How well do first-principles methods describe U2Ru2Sn (P4/mbm)?

Lattice constant c: calculated: r2SCAN meta-GGA 3.465 Å | expt.: 3.558 Å (X-ray diffraction)
Lattice constant a: calculated: r2SCAN meta-GGA 7.527 Å | expt.: 7.482 Å (X-ray diffraction)